DFT results

- Ca₂Cu₂Zn (space group Immm): r2SCAN bare conduction-electron plasma energy Ep 5.03 eV, minimum unscreened plasma energy over polarizations 3.68 eV, lowest bulk plasmon energy 11.00 eV, localised surface plasmon Q factor (−ε1/ε2) for 633 nm light 1.5, solar absorptivity of the opaque material 28 %, luminous transmittance of a 10 nm thick film 45 %
- amorphous titanium niobium oxide (Ti₀.₅₈Nb₀.₄₂O₂.₂₁): r2SCAN with HSE06's shift (remark: a learned potential made the glass) calculated Tauc band gap 4.093 eV, n at 633 nm 2.313
- Cs₂TlSbF₆ (space group R3): r2SCAN E_hull 55 meV per atom, cohesive energy of the solid 3.72 eV per atom, crystallographic density Dx 5.24 g/cm3, formation energy per atom including spin-orbit coupling -2.570 eV per atom
- TiV₂Fe (space group Immm): r2SCAN crystallographic density Dx 6.572 g/cm3, mean NN distance 2.502 Å, unit-cell parameter a 2.937 Å, cell length b 4.042 Å, length of lattice vector c 8.754 Å, mean bond length between the Fe site and its 8 nearest neighbours 2.525 Å
- trivanadium heptaoxide (space group Pmmn): r2SCAN+U+rVV10 Curie temp. 3.6 K, magnetic transition temperature (MFA) 5.1 K, ΘCW 5.1 K, magnon bandwidth 5.8 meV, magnon stiffness 11 meV Å², exchange stiffness 0.04 pJ/m [experiment: V3O7 (C2/c): Curie-Weiss temperature = 10 K (high-temperature fit, uncertainty 5 K)]
- monoclinic HfO2 (space group P21/c), F on O's site next to Sr on Hf's site: HSE06 (remark: the host may rearrange around F_O–Sr_Hf(+2); a lower state of F_O–Sr_Hf(+2) may be missing) total spin moment for q = +2 1 Bohr magnetons
- Sr₅Au₂O₈ (space group I4/mmm): r2SCAN volume 15.0 Å³/atom [experiment: Sr5Au2O8 (F222): volume = 14.97 Å³/atom (diffraction)]
- garnet-type Sr₃Y₂Ge₃O₁₂: r2SCAN per-atom electron population of the occupied Y(4d) states 1.2, occupied Y 4d band centre relative to the VBM -2.15 eV, per-atom electron population of the occupied Ge(4s) states 0.6, occupied Ge 4s band centre relative to the VBM -6.12 eV, per-atom electron population of the occupied Ge(4p) states 1.0, occupied Ge 4p band centre relative to the VBM -3.26 eV
- VSCl (space group C2/m): r2SCAN+rVV10 volume 19.8 Å³/atom
- Mg₁₁Co₂ (space group I-43m): r2SCAN Mg–Co nearest-neighbor distance 2.82 Å, nearest-neighbour spacing d(Mg–Mg) 2.88 Å
- GaAl₃O₆ (space group R-3), (0001) slab, Al-terminated, with 3 O, Al and Al beneath, from the bulk band edges: r2SCAN surface electron affinity (EA) 1.28 eV
- lanthanum gadolinium oxide (space group Pnma): r2SCAN antiferromagnetic ordering temperature 2.6 K, magnetic transition temperature (MFA) 3.8 K, ΘCW -4.1 K, magnon bandwidth 0.28 meV, maximum magnon velocity 0.12 km/s, slowest spin-wave velocity vsw 0.08 km/s
- CaPtAs (space group P-6m2): r2SCAN volume 21.4 Å³/atom
- LiTaIrAl (space group F-43m): r2SCAN n-type DOS effective mass 0.75 m_0, Nc at 300 K 1.6e+19 cm⁻³, energy separation to the next conduction band 1.16 eV, mh* 0.33 m_0, valence-band density-of-states effective mass 1.1 m_0, effective density of states for holes at T = 300 K 2.7e+19 cm⁻³
- Na₃ThF₇ (space group Cm): r2SCAN EFG Vzz (Th) 23.1 ×10²¹ V/m², ηQ(Th) 0.02, magnitude of CQ(Th) 1738 MHz, highest Th NQR frequency 521 MHz
- Mg₅Ag₂Ga₁₂ (space group C2/m): r2SCAN plasma energy 4.86 eV, rms Fermi velocity ⟨v_F²⟩^(1/2) 7.40 ×10⁵ m/s, resistivity–mean free path product (ρλ) 16.3 ×10⁻¹⁶ Ω m², minimum plasma frequency 4.51 eV, max. plasma freq. 5.11 eV, product of resistivity and electron mean free path along the most favourable axis 15.0 ×10⁻¹⁶ Ω m²
- MgLaZn₂In (space group I-4m2): HSE06 (remark: doubtful: it includes the strain energy of another functional's geometry) E_f -0.42 eV per atom
- TlGdAgTe₃ (space group Cmcm): r2SCAN+rVV10 net spin moment 0.00 μB per atom
- RbBe₂PH₂ (space group Cmcm): r2SCAN mean Bader effective charge QB of Rb 0.81 e, mean Bader effective charge QB of Be 1.63 e, mean Bader effective charge QB of P -2.32 e, mean Bader effective charge QB of H -0.87 e
- LaTa₂Ni₉ (space group R-3m): r2SCAN calculated band gap with SOC 0.00 eV
- double perovskite Sr₂CuIrO₆: HSE06 calculated minimum vertical gap between the valence and conduction bands 1.78 eV
- GaAlCr₂O₆ (space group R3), absolute temperature 300 K: r2SCAN+U phononic part of the thermal conductivity 19 W/m-K, kL (no isotope scattering) 19 W/m-K, κL at 100 nm grain size 9.5 W/m-K, thermal diffusivity due to phonons 6.1 mm²/s, constant-volume heat capacity 3.06 MJ/(m³ K), heat-capacity-weighted mean anharmonic linewidth relative to frequency (%) 0.91
- Zr2Pt (space group I4/mcm): r2SCAN imaginary part of the dielectric constant due to interband transitions at 0.5 eV 122, imaginary part of the dielectric constant due to interband transitions at 0.75 eV 78, imaginary part of the dielectric constant due to interband transitions at 1 eV 41, imaginary part of the dielectric constant due to interband transitions at 1.25 eV 37, imaginary part of the dielectric constant due to interband transitions at 1.5 eV 31, imaginary part of the dielectric constant due to interband transitions at 2 eV 20
- GaAl₂N₃ (space group Cm), (111) slab, Al₃N₃-terminated, with Ga₂AlN₃ beneath, from the bulk band edges: r2SCAN surface electron affinity (EA) 2.21 eV